Computed values

Hf2 N2 Zr1 [#166] was studied in r2SCAN, where its intraband plasma frequency equals 3.41 eV, its root-mean-square Fermi velocity equals 4.90 ×10⁵ m/s, its ρ0 × λ equals 21.3 ×10⁻¹⁶ Ω m², its ħω_p,min equals 3.00 eV, its maximum plasma frequency equals 4.11 eV and its ρλ product along the best axis equals 16.3 ×10⁻¹⁶ Ω m². Experimentally, Th3Si2 (P4/mbm) has a formation enthalpy of -0.5796 eV/atom (298 K). Th3Si2 [P4/mbm] was studied in PET-OMATPES (a learned potential that was trained on r2SCAN), at its own relaxed structure and not DFT's, where its E_form equals -0.68 eV atom⁻¹. Au1 La1 Pd1 Sn1 [#187] was studied in r2SCAN, where its real permittivity ε′ at 633 nm equals 1.3 and its optical dielectric constant (imaginary part, 633 nm) equals 11. Ba1 Ge1 Mg2 Si1 [#107] was studied in r2SCAN, where its density of states at the Fermi energy equals 0.16 per eV per atom. Co3Ni2Ir6 [P-1] was studied in r2SCAN, where its abs(m_spin) on Co (SOC) equals 1.98 μB and its abs(m_spin) on Ni (SOC) equals 0.58 μB. lithium(110)/Mo3Te4(10-11) was studied in r2SCAN+rVV10, where its W_sep equals 1.78 J/m^2, its shortest nearest-neighbour distance across the interface equals 2.55 Å and its ΔΦ (film relative to the substrate) equals -1.74 eV. O vacancy in kyawthuite (BiSbO4) [C2/c] (site 8f at 0.1 0.09 0.96, in the growth that favours it most) was studied in r2SCAN with HSE06 band edges (remark: further charges may be stable), where its formation energy with the Fermi level at midgap equals 0.75 eV. Within r2SCAN+rVV10, iridium oxide (110)/Bi2Te2Se(0001) is found to have a shortest nearest-neighbour distance across the interface of 2.19 Å. In the lab, Ag2Se (P212121) shows a volume of 19.80 Å³/atom (diffraction). β-Ag2Se was studied in r2SCAN, where its volume per atom equals 20.1 Å³ per atom. CuAsSe [Pbcn] (at 300 K) was studied in r2SCAN, where its lattice thermal conductivity κL of an individual 100 nm crystallite along the a axis equals 2.1 W/m·K, its lattice thermal conductivity along the b axis within a single 100 nm grain equals 2.2 W/m·K and its single-grain lattice thermal conductivity κl (c axis, 100 nm grain) equals 2.0 W/m·K. Fe1 Ir1 Mn1 Si1 [#216] was studied in r2SCAN, where its density of states at the Fermi level with spin-orbit coupling equals 0.43 per eV per atom and its E_coh with spin-orbit coupling equals 5.12 eV atom⁻¹. Br2 Cl4 In1 Li1 Na2 [#1] (-0.8% uniaxial strain along [100]) was studied in r2SCAN, where its elastic strain energy equals 0.171 meV atom⁻¹ and its tension-positive uniaxial stress equals -0.257 GPa. Within PBEsol, Ca4CdSn2 [R-3m] (at 2 GPa) is found to have a volume per atom of 28.6 Å³ per atom. Al4 Ga1 N5 [#71] (at 3 GPa) was studied in r2SCAN, where its largest Ga–ligand distance in the first coordination shell equals 2.075 Å and its change in cell volume equals -1.071 %. Within MACE-MPA-0 (machine-learned potential), a neutral vacant Y site in P1 Rh3 Y1 [#107] (25-atom cell, from the pure elements) is found to have an E_form of 4.77 eV. Mn3 Ni2 O8 [#12] was studied in HSE06, on the structure from r2SCAN+U, where its high-frequency dielectric constant equals 6.18.